DFT results

Calculations on zinc phosphide in Ia-3, No. 206 with r²SCAN yield a volume of 18.2 Å³ per atom. In the lab, Zn3P2 (P42/nmc) shows a volume of 18.59 Å³/atom (diffraction). Calculations on electrons in Sr2BN2Cl in Pnma with HSE06 + spin-orbit coupling yield a Seebeck coefficient at 300 K (doping 1e+18 per cm³) of -382 μV/K, a Seebeck coefficient at 300 K (doping 1e+19 per cm³) of -193 μV/K and a Seebeck coefficient at 300 K (doping 1e+20 per cm³) of -58 μV/K. Calculations on Co₂PS₃ in P2₁, No. 4 with r²SCAN yield a net moment of 0.17 μB per atom. With r²SCAN, we obtain for Sr₂Pt₆SiP in R-3m, No. 166 a plasma frequency of 3.68 eV, a rms Fermi velocity of 5.47 ×10⁵ m/s, a resistivity times mean free path of 21.6 ×10⁻¹⁶ Ω m², a lowest plasma frequency of 2.40 eV, a highest plasma frequency of 4.17 eV and a resistivity times mean free path along best axis of 17.0 ×10⁻¹⁶ Ω m². Calculations on Zn₄MnS₅ in P3m1, No. 156 with r²SCAN yield a bulk over shear modulus of 2.43, a longitudinal sound speed of 5.38 km/s, a transverse sound speed of 2.77 km/s, a mean sound speed of 3.11 km/s, a Debye temperature of 341 K and a minimum lattice thermal conductivity of 0.83 W/(m K). Calculations on Ga₃NP₂ in Imm2, No. 44 with r²SCAN yield a density of 4.667 g/cm³, a mean distance to the nearest neighbour of 2.103 Å, a lattice constant a of 3.634 Å, a lattice constant b of 10.95 Å, a lattice constant c of 5.098 Å and a mean distance from the Ga site to its first shell of neighbours of 2.026 Å. With r²SCAN, we obtain for Y3Pd2Ga in P4/mmm an elastic constant (C11) of 132 GPa, an elastic constant (C12) of 60.8 GPa, an elastic constant (C13) of 66.7 GPa, an elastic constant (C33) of 120 GPa, an elastic constant (C44) of 34.2 GPa and an elastic constant (C66) of 39.5 GPa. Calculations on SrNb2O6 in C2/m with r²SCAN yield a bulk over shear modulus of 2.04, a longitudinal sound speed of 5.87 km/s, a transverse sound speed of 3.20 km/s, a mean sound speed of 3.56 km/s, a Debye temperature of 433 K and a minimum lattice thermal conductivity of 1.1 W/(m K). Calculations on ZnIn22SnO32 in P-42m with r2SCAN+rVV10 yield a net moment of 0.00 μB per atom. Calculations on kesterite Ag₂ZnSnTe₄ with HSE yield a Young's modulus of 43 GPa, a shear modulus of 16 GPa, a bulk modulus of 41 GPa and a universal index of elastic anisotropy of 0.81. Calculations on SnO in I4/m with r2SCAN+rVV10 yield an electron mass (in the ab plane) of 3.8 m_e and an electron mass (along c) of 0.31 m_e. With HSE06+BSE, we obtain for a sheet of GaAlS3 in Cmc21 (1 layer) a binding energy of the lowest direct exciton of 0.742 eV and an energy of the lowest bright exciton of 3.413 eV. With SG4, we obtain for Ba₃NaTa₄Ir₄ in I4mm, No. 107 an energy of formation of -0.15 eV per atom. With Boltzmann equation in PET-MAD, on a structure that the potential relaxed and DFT didn't, we obtain for Mg₃Nb₆O₁₁ in P-3m1, No. 164 (temperature: 300, grain: 50) a mean lattice thermal conductivity in grains of 50 nm at 300 K by the Boltzmann equation in a learned potential of 5.11 W/(m K). With vdW-DF3-opt1, we obtain for Ag-site Hg in AgCN₄H₄ in P-1, No. 2 (1 in 4) (remark: doubtful: it includes the strain energy of another functional's geometry) a substitution energy of 0.76 eV. With r²SCAN, we obtain for ScPdSn₂ in I4/mmm, No. 139 a quadrupole coupling size (Pd) of 30.4 MHz and a highest NQR line (Pd) of 9.11 MHz. Calculations on tetragonal SrMoO₄ (001) deposited on cubic NaCl (100) with r2SCAN+rVV10 yield a work of separation of 0.61 J/m², a shortest distance across of 2.26 Å and an interface dipole of 0.69 eV. Calculations on Hf₃Zr₂Sn₂ in C2/m, No. 12 with r²SCAN yield a colour CIELAB (L*) of 77, a colour CIELAB (a*) of 1, a colour CIELAB (b*) of 3 and a colour CIELAB (C*) of 3. With r²SCAN, we obtain for Ca₂MoO₅ in C2, No. 5 a static permittivity of 9.7. Calculations on Sr-site La in SrYZn₂Ga₂ in C2/m, No. 12 (1 in 4) with r²SCAN yield a density of states within about 0.4 eV of the Fermi level of 0.382 states/eV per atom. With r²SCAN, we obtain for CsZnP in P-6m2 (-0.8% uniaxial strain along [1-100]) an energy relative to the unstrained cell of 0.521 meV/atom and a uniaxial stress, positive in tension of -0.739 GPa. With r²SCAN, we obtain for Mg3Rh4Cu in Pmmm a log moment slope with log volume of 8.12 and a hydrostatic bulk modulus of 142 GPa. With r²SCAN, we obtain for Ca₆GaN₅ in P6₃/mcm, No. 193 (at 300 K) a lattice thermal conductivity (a) of 3.4 W/(m K), a lattice thermal conductivity (b) of 3.4 W/(m K) and a lattice thermal conductivity (c) of 4.2 W/(m K). With LDA, we obtain for Mg₂CuGaSe₄ in I-42m, No. 121 a hole mass (harmonic mean over directions) of 0.377 m_e.